[HSE06] cesium terbium neptunium sulfide Cs3Tb3NpS8 [#166] (remark: 4f levels left out): calculated minimum direct band gap = 2.92 eV
[r2SCAN] Y12Cu5Bi [Immm]: magnetic moment = 0.1 Bohr magnetons per atom
[HSE06] ordered Sn0.25Si0.25Ge0.5 [#25], P_Ge (site 3 of 6), 1/16 substitution: calculated electronic gap between occupied and empty levels = 0.000 eV
[r2SCAN] Mg-Au-Al compound Mg2Au2Al3 [#12]: N(EF) with SOC = 0.29 per eV per atom
[r2SCAN] cubic spinel ZnIn2O4: 2p orbital population per O atom (occupied states) = 5.0, centre of gravity of the occupied O 2p states with respect to the top of the valence band = -1.97 eV
[r2SCAN] barium nickel nitride BaNiN [#123]: Ba 5d partial density of states at the Fermi level per eV per Ba atom = 0.27, Ni 3d partial density of states at the Fermi level per eV per Ni atom = 0.54, N 2p partial density of states at the Fermi level per eV per N atom = 0.32
[r2SCAN+rVV10] BaSc2(SeO3)4 [#2]: rigidity modulus = 24 GPa, elastic modulus = 62 GPa
[r2SCAN] Ag3SiF7 [#8]: elastic stiffness constant C44 = 19.9 GPa, elastic stiffness constant C55 = 12.6 GPa, elastic stiffness constant C66 = 12.9 GPa, elastic stiffness constant C15 = 0.4 GPa, elastic stiffness constant C25 = -8.3 GPa, elastic stiffness constant C35 = 3.0 GPa
[r2SCAN] Ca2Cu3O5 [Immm]: density-of-states mass of conduction electrons = 4.7 m₀, effective conduction band density of states (300 K) = 2.6e+20 cm⁻³, separation between the lowest conduction band and the next one of the same spin = 0.33 eV, hole effective mass = 1.3 m₀, hole density-of-states effective mass = 1.8 m₀, effective density of states in the valence band at 300 K = 6.3e+19 cm⁻³
[r2SCAN] Y-Ni-Pd compound Y4NiPd3 [#25]: L* = 77, CIE a* = 0.00, CIE b* = 4, chroma C* = 4
[r2SCAN] scandium selenide Sc5Se4 [#87]: D(EF) = 0.67 per eV per atom
[r2SCAN] Ta-Ir-Pd compound TaIrPd [#63]: distance between nearest palladium atoms = 2.71 Å, minimum tantalum–iridium bond distance d_min = 2.72 Å
[HSE06 + spin-orbit coupling] magnesium beryllium sulfide MgBeS2 [#8], electrons: Seebeck coefficient S at T = 600 K and doping concentration 1e+18 cm⁻³ = -586 μV K⁻¹, Seebeck coefficient S at T = 600 K and doping concentration 1e+19 cm⁻³ = -389 μV K⁻¹, Seebeck coefficient S at T = 600 K and doping concentration 1e+20 cm⁻³ = -199 μV K⁻¹, Seebeck coefficient S at T = 600 K and doping concentration 1e+21 cm⁻³ = -58 μV K⁻¹
[r2SCAN+rVV10] a-Zr0.47Al0.31Hf0.11Y0.11O1.486N0.203 (remark: a learned potential made the glass; this method failed its lab check; its conductivities tend to be low): Allen–Feldman thermal conductivity κAF at T = 600 K = 1.18 W/mK
[r2SCAN+rVV10] C8H24Ge4MnN2S10 [I-4]: elastic stiffness constant C11 = 30.8 GPa, elastic stiffness constant C12 = 8.4 GPa, elastic stiffness constant C13 = 15.0 GPa, elastic stiffness constant C33 = 24.1 GPa, elastic stiffness constant C44 = 12.7 GPa, elastic stiffness constant C66 = 8.1 GPa
[PBEsol] A15 V3Pd [#223]: atomic volume = 13 Å^3/atom [observed: volume = 13.96 Å³/atom (diffraction)]
[r2SCAN] Sr-Au-Ga compound Sr2AuGa2 [#12]: ε2^inter(0.5 eV) = 68, ε2^inter(0.75 eV) = 42, ε2^inter(1 eV) = 27, ε2^inter(1.25 eV) = 21, ε2^inter(1.5 eV) = 19, ε2^inter(2 eV) = 16
[PBEsol] KTlCdSnTe4 [#23] (remark: without LO-TO splitting): highest phonon wavenumber at q = 0 (without LO–TO splitting) = 185 cm^-1
[r2SCAN + spin-orbit coupling] FeAlTeO6 [#163]: MCA constant = -0.34 MJ/m³, E_MCA = -0.20 meV per magnetic atom
[r2SCAN] Co-Ga compound CoGa5 [#140]: average Co Bader charge = -0.52 e, average Ga Bader charge = 0.10 e
[r2SCAN + spin-orbit coupling] ordered Mg2Sn0.5Ge0.5 [#166], electrons (remark: The undoped crystal's own electrons and holes change the coefficient by 10 μV/K or more up to 10¹⁹ per cm³ at 300 K, up to 10¹⁹ at 600 K and up to 10²⁰ at 900 K, and the second set's often at heavier doping and lower temperature too. Those values hang on the gap, and on giving electrons and holes the same relaxation time. r2SCAN usually makes a gap too narrow. HSE06 gives these bands a gap of 0.13 eV): Seebeck coefficient S at T = 300 K and doping concentration 1e+18 cm⁻³ = -113 μV K⁻¹, Seebeck coefficient S at T = 300 K and doping concentration 1e+19 cm⁻³ = -222 μV K⁻¹, Seebeck coefficient S at T = 300 K and doping concentration 1e+20 cm⁻³ = -101 μV K⁻¹, Seebeck coefficient S at T = 300 K and doping concentration 1e+21 cm⁻³ = -44 μV K⁻¹
[r2SCAN] TiIr2Al3 [Pmc21]: average QTAIM atomic volume of Ti = 9.8 Å^3, average QTAIM atomic volume of Ir = 31.0 Å^3, average QTAIM atomic volume of Al = 6.2 Å^3
[r2SCAN + spin-orbit coupling] sodium lithium titanium sulfide NaLi3TiS4 [#215]: energy separation of the spin-split valence bands = 0.00 meV, energy separation of the spin-split conduction bands = 0.00 meV
[HSE06 + spin-orbit coupling] α-GaPO4 [P3121], holes (remark: The holes are so heavy that they may hop rather than move in bands, which the calculation assumes): maximum S²σ/τ at 300 K = 12 ×10¹⁰ W/(m K² s), maximum S²σ/τ at 600 K = 11 ×10¹⁰ W/(m K² s), maximum S²σ/τ at 900 K = 11 ×10¹⁰ W/(m K² s)